DFT results

Q: What does r2SCAN give for tetragonal RuIrNi₄Al₂C [P4mm] (m/n superlattice, m = 1, n = 1)?
A: The density is 9.426 g/cm^3, the average nearest-neighbor distance ⟨d_NN⟩ is 2.182 Å, the a is 3.741 Å, the c lattice constant is 7.479 Å, the average Ir nearest-neighbor distance is 1.996 Å and the average Ru nearest-neighbor distance is 1.904 Å.

Task: estimate the r2SCAN result for rhombohedral CaZnGe₂O₆ [R-3].
Answer: atomic volume 12.4 Å³/atom
When CaZnGe2O6 (C2/c) is measured, the volume is 12.01 Å³/atom (298 K, diffraction).